Compound  Space group  System  Functional  Remark  Result  measured
epsilon-Hf3N2  -  -  DFT (r2SCAN)  -  smallest principal plasma frequency 3.22 eV; intraband plasma frequency maximised over crystal directions 4.15 eV; r.m.s. velocity on the Fermi surface 5.22 10⁵ m/s; resistivity–MFP product 20.8 10⁻¹⁶ Ω m²; minimum ρλ over the transport axes 16.9 10⁻¹⁶ Ω m²; highest ρλ among the transport axes 23.6 10⁻¹⁶ Ω m²  -
fluorite-type CoSi2  Fm-3m  Zn substituting for Co, 1 in 8  DFT (r2SCAN)  -  density of states N(E) averaged over approximately EF ± 0.4 eV 0.226 states/eV per atom  -
AlCaSi3  P3m1  -  DFT (r2SCAN)  -  density ρ 2.45 g/cm^3; energy above the convex hull of competing phases 134 meV per atom; crystal binding energy relative to isolated atoms 4.11 eV per atom; total DOS at the Fermi energy 0.22 per eV per atom  -
HfGe4SiN8  R3m  -  PET-OMAD-S (machine-learned potential)  -  minimum optical phonon frequency ω_min at the Γ point (imaginary modes negative) 148.0 1/cm  -
CsCl-type CdAg  -  -  MACE-MPA-0 (machine-learned potential)  -  C11 63.72 GPa; C12 67.85 GPa; C44 39.02 GPa  -
HfTe  P-6m2  -  DFT (r2SCAN)  -  heat of formation -0.8 eV per atom  -
zinc-blende ZnO  -  +2.25% isotropic strain within the (001) plane  r2SCAN+rVV10  -  average volume per atom 12 Å³ per atom  unstrained ZnO (P63mc): volume = 11.90 Å³/atom (293 K, diffraction)
SnMn2Li3As  P4mm  -  DFT (r2SCAN)  -  energy above the convex hull of competing phases 22 meV per atom  -
ReRhAs2Te2  P2_1  -  r2SCAN, of the electrons alone, at long wavelengths  -  n_max − n_min 0.564; index of refraction (n) 4.750  -
hexagonal lanthanum(III) oxide  P-3m1  under 6 GPa pressure  DFT-PBEsol  without LO-TO splitting  maximum zone-center phonon frequency (no LO-TO splitting) 456 1/cm  La2O3 (P-3m1) at ambient pressure: highest zone-centre phonon = 408 cm⁻¹ (single crystal, Raman spectroscopy)
rock-salt strontium monotelluride  -  +1.6% biaxial strain in (001), no Poisson relaxation  GLLB-SC  -  computed energy band gap 3.5 eV  unstrained SrTe (Fm-3m): smallest direct gap = 3.6 eV (optical spectroscopy)
fluorite calcium difluoride  -  -  DFT-PBEsol  -  average volume per atom 13 Å³ per atom  volume = 13.58 Å³/atom (diffraction)